Computed values

Compound	Space group	Case	Functional	Remark	Result	experiment
Ba4ZrRu3O12	R-3m	-	r2SCAN shifted to the HSE06 gap	-	calculated absorption onset energy minus bandgap 0.07 eV; lowest photon energy with direct absorption coefficient α_dir ≥ 10 μm⁻¹ 1.45 eV; absorption coefficient at 589 nm from direct transitions 6.4 per μm; maximum theoretical PV efficiency for a 0.5-micrometer-thick absorber (direct absorption only) 31.3 %	-
C4H7BrINS2	#9	-	r2SCAN+rVV10 shifted to the HSE06 gap	-	static index of refraction (electronic only) 2.03; electronic dielectric constant 4.12; index of refraction at 589 nm 2.13; optical birefringence (λ → ∞) 0.293; 589 nm birefringence 0.380; Abbe coefficient 13	-
SrCl2(111) contacted by Nb4AlC3(0001)	-	-	r2SCAN+rVV10 with HSE06 band edges	this method failed a lab check: a barrier's change between two metals on one substrate	Ec − EF at the interface 1.99 eV; EF − Ev at the interface 4.65 eV	-
CdAs2PbO6	#146	-	DFT (PBEsol)	doubtful	harmonic average of the effective mass of holes over crystal directions 3.892 mₑ	-
ZnCo2ZrHf	#44	-	DFT (r2SCAN)	-	mean combined spin moment of each Co atom and the polarization it induces 0.52 Bohr magnetons	-
AgCo2MnN	#123	-	DFT-LDA	doubtful	volume per atom 10 A^3/atom	-
α-molybdenum trioxide	#62	-	r2SCAN+rVV10 shifted to the HSE06 gap	-	static index of refraction (electronic only) 2.32; electronic dielectric constant 5.38; index of refraction at 589 nm 2.41; optical birefringence (λ → ∞) 0.113; 589 nm birefringence 0.116; Abbe coefficient 20	refractive index = 2.3, electronic permittivity = 5.7
strontium germanate	#2	La atom occupying a Sr lattice site, site 2i at 0.25 0.5 0.01	r2SCAN with HSE06 band edges	further charges may be stable	number of unpaired spins in charge state +1 0.00; number of unpaired spins in charge state 0 1	-
NiCr2Ti3P6O24	#1	-	r2SCAN+U	-	Bader volume averaged over Ni sites 8.6 Å^3; Bader volume averaged over Cr sites 11.9 Å^3; Bader volume averaged over Ti sites 6.8 Å^3; Bader volume averaged over P sites 2.8 Å^3; Bader volume averaged over O sites 15.2 Å^3	-
LaMg2NbN4	Pmn21	holes	r2SCAN with spin–orbit coupling	-	(S²σ/τ)_max at T = 300 K 12 ×10¹⁰ W/(m K² s); (S²σ/τ)_max at T = 600 K 27 ×10¹⁰ W/(m K² s); (S²σ/τ)_max at T = 900 K 35 ×10¹⁰ W/(m K² s)	-
ordered Hg0.25Zn0.75Te	#31	Hg vacancy defect	r2SCAN+rVV10 with HSE06 band edges	further charges may be stable	ε(0/−1) − Ev 0.12 eV; Ec − ε(0/−1) 1.52 eV; ε(−1/−2) − Ev 0.21 eV; Ec − ε(−1/−2) 1.43 eV	-
Pd6HfMg	#123	-	DFT (r2SCAN)	-	mean atoms-in-molecules (AIM) charge on Mg 1.61 e; mean atoms-in-molecules (AIM) charge on Hf 1.86 e; mean atoms-in-molecules (AIM) charge on Pd -0.58 e	-
amorphous Mo64Nb36	-	-	DFT (r2SCAN)	a learned potential made the glass	harmonic vibrational heat capacity per unit mass at 100 K 0.170 kJ/(kg K); harmonic vibrational heat capacity per unit mass at 150 K 0.213 kJ/(kg K); harmonic vibrational heat capacity per unit mass at 200 K 0.233 kJ/(kg K); harmonic vibrational heat capacity per unit mass at 250 K 0.243 kJ/(kg K); harmonic vibrational heat capacity per unit mass at 300 K 0.249 kJ/(kg K); harmonic vibrational heat capacity per unit mass at 400 K 0.255 kJ/(kg K)	-
C11H20Cl3GaN2	#2	-	r2SCAN+rVV10	-	calculated smallest direct gap 4.43 eV	-
VMn2SbO6	#14	at 600 K	r2SCAN+U	-	intragrain lattice thermal conductivity along a for a grain size of 100 nm 2.4 W m⁻¹ K⁻¹; grain-interior phonon thermal conductivity parallel to b at 100 nm grain size 2.4 W m⁻¹ K⁻¹; lattice thermal conductivity along the c axis within a single 100 nm grain 2.2 W m⁻¹ K⁻¹	-
MgB4	Pnma	+1.2% biaxial strain in the (001) plane	hybrid DFT (HSE06)	-	lattice constant a 5.516 Å; unit-cell parameter b 4.426 Å; cell length c 7.343 Å; mass density 2.503 g cm⁻³; average nearest-neighbor distance 1.843 Å; min. Mg–1NN distance 2.355 Å	MgB4 (Pnma): a = 5.464, b = 4.428, c = 7.472 Å (diffraction, on the paper's own axes); unstrained MgB4 (Pnma): density = 2.495 g/cm³ (pycnometry)
ordered MgTe0.5Se0.5	#122	-	r2SCAN+rVV10	-	ab-plane hole mass 1.8 mₑ; hole mass parallel to the c-axis 1.1 mₑ	-
Ru2Cu2O5	#2	-	DFT (r2SCAN)	-	volume per atom 11 A^3/atom	-
Fe2Te	#12	-	PET-OMat-S (machine-learned potential)	-	incompressibility 65 GPa	-
NbLa4N5	#79	-	DFT (r2SCAN)	-	incompressibility 122 GPa	-
SnY2P	#166	-	r2SCAN+rVV10	-	spectral reflectance R(λ) at 450 nm 40 %; spectral reflectance R(λ) at 550 nm 37 %; spectral reflectance R(λ) at 633 nm 48 %; spectral reflectance R(λ) at 650 nm 49 %	-
CsRb2AuO	P4/mmm	-	hybrid DFT (HSE06)	-	calculated bandgap energy 0.7 eV	-
InRb2Cs3Br6	#12	-	hybrid DFT (HSE06)	-	calculated smallest direct gap 4.08 eV; calculated Eg (with SOC) 3.87 eV	-
Au2Pd8Mn	#12	-	DFT (r2SCAN)	-	N(EF) with SOC 0.86 per eV per atom	-